PBEsol gives NaCsS [P4/nmm, tetragonal] (P = 1 GPa) a lattice constant a of 4.680 Å, a lattice constant c of 7.719 Å, a density of 3.692 g/cm³, a mean distance to the nearest neighbour of 3.017 Å, a shortest distance from Na to its first shell of neighbours of 2.793 Å and a longest distance from Na to its first shell of neighbours of 2.793 Å. In experiments on NaCsS (P4/nmm) at ambient pressure, a = 4.821, c = 7.856 Å (diffraction).
r2SCAN predicts that AgLiSe [C2/m, monoclinic] has a net magnetic moment of 0.00 μB per atom.
PBEsol gives the ZrSiC2 (11-20) surface [P6_3mc, hexagonal] (6.6 Å thick film) a surface ionization energy of 3.55 eV.
PBE0@PBE gives the α-quartz GeO2 (0001) surface [P3_221, trigonal] (9.5 Å thick film) a calculated smallest direct gap of 5.370 eV. As measured, bulk GeO2 (hexagonal, quartz type, P3121) has a band gap of 6.6 eV.